{"compound": "Ca₅Ir₃S₁₂", "space_group": "P-62m", "method": "r2SCAN+D3(BJ)-ATM", "average volume per atom [A^3/atom]": 20}
{"compound": "BaPtSn₂Tl", "space_group": "Imm2", "method": "GGA-PBEsol", "average volume per atom [A^3/atom]": 27}
{"compound": "Au₂Ga₂HfSc", "space_group": "P-6m2", "method": "r²SCAN", "average volume per atom [A^3/atom]": 18}
{"compound": "double perovskite tricalcium tungstate", "experiment": "volume 12.91 Å³/atom (diffraction)", "method": "MS2", "average volume per atom [A^3/atom]": 13}
{"compound": "PbYZn", "space_group": "P6₃/mmc", "system": "biaxially strained by -1.5% in the (11-20) plane", "method": "PET-MAD-S 1.6 (machine-learned potential)", "average volume per atom [A^3/atom]": 23}
{"compound": "BaInSi₃", "space_group": "Fmm2", "method": "PET-OMat-S (machine-learned potential)", "average volume per atom [A^3/atom]": 24}
{"compound": "Bi₈O₁₉Sr₈", "space_group": "P2₁/m", "method": "r2SCANh", "average volume per atom [A^3/atom]": 19}
{"compound": "YbPdF6", "space_group": "R-3", "method": "r²SCAN", "average volume per atom [A^3/atom]": 15}
{"compound": "Cr₃V", "space_group": "Cmcm", "method": "r²SCAN", "average volume per atom [A^3/atom]": 13}
{"compound": "InLaNSc₂", "space_group": "P4/mmm", "method": "PET-OMat-S (machine-learned potential)", "average volume per atom [A^3/atom]": 21}
{"compound": "GaMgNO", "space_group": "Pca2₁", "method": "r²SCAN", "average volume per atom [A^3/atom]": 12}
{"compound": "CuIr₃Y₄", "space_group": "P4/mmm", "method": "r²SCAN", "average volume per atom [A^3/atom]": 20}
{"compound": "BeO", "space_group": "I4/m", "experiment": "BeO (P63mc): volume 6.90 Å³/atom (diffraction)", "method": "r²SCAN", "average volume per atom [A^3/atom]": 8}
{"compound": "Ni₈P₂Pt", "space_group": "Cm", "method": "r²SCAN", "average volume per atom [A^3/atom]": 11}
{"compound": "Cl₆Ir₂KO₂", "space_group": "Immm", "method": "r2SCAN+rVV10", "average volume per atom [A^3/atom]": 21}
{"compound": "CaOSeZn", "space_group": "Pnma", "method": "r²SCAN", "average volume per atom [A^3/atom]": 19}
{"compound": "Hf₂OZr", "space_group": "Cc", "system": "biaxially strained by +0.5% in the (001) plane", "method": "HSE06", "average volume per atom [A^3/atom]": 18}
{"compound": "germanium disulphide", "space_group": "I4/mcm", "experiment": "GeS2 (I-42d): volume 22.88 Å³/atom (diffraction)", "method": "r²SCAN", "average volume per atom [A^3/atom]": 19}
{"compound": "B₇Cu₃IO₁₃", "space_group": "F-43c", "experiment": "volume 9.05 Å³/atom (diffraction)", "method": "r²SCAN", "average volume per atom [A^3/atom]": 9}
{"compound": "Rh₂RuY₅", "space_group": "Pbam", "method": "r²SCAN", "average volume per atom [A^3/atom]": 24}
{"compound": "AlCNSi", "space_group": "P3m1", "method": "WC", "average volume per atom [A^3/atom]": 10}
{"compound": "Pb₂S₃Sn", "space_group": "Immm", "system": "biaxially strained by +1% in the (010) plane", "method": "SG4", "average volume per atom [A^3/atom]": 25}
{"compound": "CoCu₅Pt₂", "space_group": "I4/mmm", "method": "EAM (force field)", "average volume per atom [A^3/atom]": 12}
{"compound": "Sc2ZrZn6", "space_group": "P6/mmm", "method": "r²SCAN", "average volume per atom [A^3/atom]": 17}
{"compound": "Al₃NbPtTi", "space_group": "Amm2", "method": "HSE06", "average volume per atom [A^3/atom]": 16}
{"compound": "aluminum(III) oxide", "space_group": "R3m", "experiment": "Al2O3 (R-3c): volume 8.48 Å³/atom (diffraction)", "method": "rMS-RPBEl", "average volume per atom [A^3/atom]": 9}
{"compound": "N", "space_group": "P42/mnm", "method": "r2SCAN+D3(BJ)", "remark": "doubtful: two programs disagree under rVV10", "average volume per atom [A^3/atom]": 21}
{"compound": "F₈KLi₂Pb", "space_group": "P-1", "method": "r²SCAN", "average volume per atom [A^3/atom]": 14}
{"compound": "AlGaRuZn", "space_group": "F-43m", "method": "HSE06", "average volume per atom [A^3/atom]": 14}
{"compound": "Au₃Nb", "space_group": "P4/nmm", "method": "r2SCAN-L", "average volume per atom [A^3/atom]": 18}
{"compound": "FeNb₂O₇", "space_group": "P1", "method": "r2SCAN+U+rVV10", "average volume per atom [A^3/atom]": 13}
{"compound": "Au₄CaSb", "space_group": "F-43m", "method": "r²SCAN", "average volume per atom [A^3/atom]": 21}